First-principles data

r2SCAN run on BaSrIn2 (space group P4/mmm) finished: mean atomic volume = 36.0 Å³ per atom
r2SCAN run on ordered Hf0.75Zr0.25As (space group P3m1) finished: mean atomic volume = 19.9 Å³ per atom
r2SCAN run on Li3ScP2 (space group P-3m1) finished: mean atomic volume = 14.6 Å³ per atom
rev-vdW-DF2 run on Ac4SiGeI4 (space group P2/m), -1.2% biaxial strain in the (001) plane finished: mean atomic volume = 40.1 Å³ per atom
r2SCAN run on CaAlGe (space group P-62m) finished: mean atomic volume = 22.8 Å³ per atom
r2SCAN run on HfO2 (space group C2/m) finished: mean atomic volume = 14.5 Å³ per atom [experiment: HfO2 (P21/c): volume = 11.53 Å³/atom (diffraction)]
PET-OMat-S (machine-learned potential) run on ordered SrAuIn0.5Ga2.5 (space group C2) finished: mean atomic volume = 22.9 Å³ per atom
MACE-MPA-0 (machine-learned potential) run on LaTiSnO6 (space group I-4) finished: mean atomic volume = 13.9 Å³ per atom
r2SCAN run on Li5YS4 (space group Immm) finished: mean atomic volume = 18.5 Å³ per atom
HSE06 run on Ag6Ge2O7 (space group P21) finished: mean atomic volume = 15.1 Å³ per atom [experiment: volume = 14.50 Å³/atom (diffraction)]
r2SCAN run on Nb2Zn (space group P4/nmm) finished: mean atomic volume = 17.0 Å³ per atom
r2SCAN run on LaSc2Ru (space group P4/mmm) finished: mean atomic volume = 23.7 Å³ per atom